DFT results

ThCoGa in P$\bar{6}$2m | r²SCAN | average net Bader charge per Th atom 1.37 e | average net Bader charge per Co atom -0.99 e | average net Bader charge per Ga atom -0.38 e
HfRhAl in P$\bar{6}$2m | r²SCAN | real part of the relative permittivity at 633 nm 7.5 | imaginary part of the relative permittivity at 633 nm 23
amorphous WO3, P on W's site, mean over sites | HSE (remark: this method missed its lab check; a learned potential made the glass) | vertical charge transition level above the VBM, charge 0 to -1 3.09 eV | E$_{CBM}$ − ε$_{vert}$(0→-1) 0.66 eV
Mn$_{2}$ZrCSi in Cmcm | PBEsol+DMFT | largest persistent d-electron local moment in the paramagnet 0.779 Bohr magnetons | maximum instantaneous local moment of a d shell 2.035 Bohr magnetons
RuO$_{2}$ (110)/NbB$_{2}$ (10$\bar{1}$1) | r2SCAN+rVV10 | work of separation (WoS) 2.41 J m⁻² | shortest nearest-neighbor distance across the interface 1.45 Å | work function difference (RuO$_{2}$ minus NbB$_{2}$) 1.07 eV
TmAuIn in P-62m | r²SCAN | C11 167 GPa | C12 61.5 GPa | C13 84.6 GPa | C33 105 GPa | C44 67.1 GPa
Sr$_{2}$AuP$_{2}$ in C2/m | r2SCAN+rVV10 | ρλ along the worst axis 823 ×10⁻¹⁶ Ω m²
ScB$_{4}$ (111) surface in P4/mbm, 2 Sc termination above 2 B and, on the other side, 2 B termination above 2 B, 2 B and B | r²SCAN | γ$_{avg}$ 1.86 J m⁻² | mean surface stress (f$_{xx}$ + f$_{yy}$)/2 (tension positive) 1.1 N/m
Dy$_{2}$ZnS$_{4}$ in Pnma, native sulfur interstitial, at the defect's most favorable μ limit | r2SCAN with HSE06 band edges (remark: further charges may be stable) | formation energy at the VBM for charge state +4 -0.41 eV | formation energy at the VBM for charge state +3 -0.20 eV | formation energy at the VBM for charge state +2 -0.01 eV | formation energy at the VBM for charge state +1 0.42 eV | formation energy at the VBM for charge state 0 0.85 eV | formation energy at the VBM for charge state -2 5.05 eV
CsPb(CO$_{3}$)$_{2}$ in C2/c | r²SCAN | electric field gradient V$_{zz}$ at C 2.78 ×10²¹ V/m² | C-site field-gradient asymmetry parameter 0.20
NaTlBeI4 in P21/m | r2SCAN+rVV10 | mean Na Bader volume 10.8 Å³ | mean Tl Bader volume 32.6 Å³ | mean Be Bader volume 2.7 Å³ | mean I Bader volume 49.7 Å³
SrCaNBr in R-3m | GGA-PBEsol | polycrystalline shear modulus in the Voigt-Reuss-Hill approximation 33.44 GPa | Hill-averaged Young's modulus 83.41 GPa | second-order elastic constant C$_{11}$ 106.8 GPa | second-order elastic constant C$_{12}$ 34.76 GPa | second-order elastic constant C$_{13}$ 28.19 GPa
IrZnGa in P$\bar{6}$2m | PET-OMat-S (machine-learned potential) | formation enthalpy -0.30 eV per atom
C$_{8}$H$_{10}$N$_{4}$NiO$_{6}$ in P2$_{1}$/c | r2SCAN+rVV10 | energy above the convex hull 123 meV per atom | energy of cohesion 4.92 eV per atom | D$_{calc}$ 1.95 g/cm3
NdCuGa$_{3}$ in I4mm | r²SCAN | absorptive part of the interband relative permittivity at 3 eV 17 | absorptive part of the interband relative permittivity at 5 eV 8.2
AlB2-type MnB2 in P6/mmm | r²SCAN | dω_max/dP 4.5 cm-1/GPa | Grüneisen parameter γ$_{i}$ of the highest-wavenumber mode 0.96 | min. Grüneisen γ (modes ≥ 50 cm-1) 0.66 | bulk modulus of elasticity 188 GPa; vs experimental value: bulk modulus 169.9 GPa (powder, X-ray diffraction in a diamond anvil cell)